Computed values

1. K2CaPu3O12 (space group P-1): r²SCAN+U formation energy per atom -2.52 eV per atom
2. AgTlPo (space group Pnma): r²SCAN+rVV10 formation energy per atom -0.13 eV per atom
3. C7H5N3O2 (space group P-1): r²SCAN+rVV10 formation energy per atom -0.13 eV per atom
4. Ba2Pt4In3 (space group Cmce): r²SCAN formation energy per atom -0.74 eV per atom
5. FeCo2Ga4 (space group I4/mmm): r²SCAN formation energy per atom -0.12 eV per atom
6. Sc3Pd2Ga4 (space group C2/m): r²SCAN formation energy per atom -0.81 eV per atom
7. UBrClF (space group R3m): r²SCAN+rVV10 formation energy per atom -2.70 eV per atom
8. NbO2F (space group Im-3): r²SCAN formation energy per atom -3.04 eV per atom
9. Ba6RhAg3 (space group P21/c): r²SCAN formation energy per atom -0.21 eV per atom
10. CaHf(BO3)2 (space group R-3): r²SCAN formation energy per atom -3.20 eV per atom
11. MgY4Ga3 (space group P4/mmm): LDA formation energy per atom -0.52 eV per atom
12. Mg2IrAl3 (space group P63/mmc): r²SCAN formation energy per atom -0.48 eV per atom
13. Mg2CoSn2 (space group P21/m): r²SCAN formation energy per atom -0.05 eV per atom
14. Ba2GaAl7 (space group P-4m2): LDA formation energy per atom -0.31 eV per atom
15. KTlCdSnS4 (space group I222): SCAN (remark: doubtful: it includes the strain energy of another functional's geometry) formation energy per atom -0.78 eV per atom
16. Cs3Ag2LaF9 (space group P-3m1): r²SCAN formation energy per atom -2.79 eV per atom
17. Nd2O2S (space group P-3m1): r²SCAN formation energy per atom -3.38 eV per atom; vs observed: formation enthalpy = -1734 kJ/mol (powder, average of compiled experimental values)
18. SrLaAuIn (space group F-43m): r²SCAN formation energy per atom -0.65 eV per atom
19. CaAu4Ga2Sn (space group R-3m): r²SCAN formation energy per atom -0.36 eV per atom
20. Na3HoEr2Te6 (space group C2/m): r²SCAN+rVV10 formation energy per atom -1.55 eV per atom
21. Sc3AlTe6 (space group R3): r²SCAN formation energy per atom -1.14 eV per atom
22. lead manganite (space group P2/c): r²SCAN+U+rVV10 formation energy per atom -1.55 eV per atom
23. Ti2HfBi (space group P4/mmm): MS-B86bl formation energy per atom -0.15 eV per atom
24. HfMoN2 (space group Pnma): PET-OMat-S (machine-learned potential) formation energy per atom -1.20 eV per atom
25. HfPdNiCu (space group Pmmm): PBEsol formation energy per atom -0.37 eV per atom
26. BeAl2SiN4 (space group Pc): r²SCAN formation energy per atom -1.50 eV per atom
27. HfTaCu2Ge4 (space group P4mm): r²SCAN formation energy per atom -0.30 eV per atom
28. sodium nickel carbonophosphate (space group P21/m): r²SCAN+U formation energy per atom -2.12 eV per atom
29. CoRuS4 (space group P21/c): r²SCAN formation energy per atom -0.57 eV per atom
30. VPd6Cu2 (space group C2/m): SevenNet-l3i5 (machine-learned potential) formation energy per atom -0.15 eV per atom
31. Mg3B2N4 (space group P42/nnm): r²SCAN formation energy per atom -0.99 eV per atom
32. Pd6InO8 (space group Fm-3m): r²SCAN formation energy per atom -0.81 eV per atom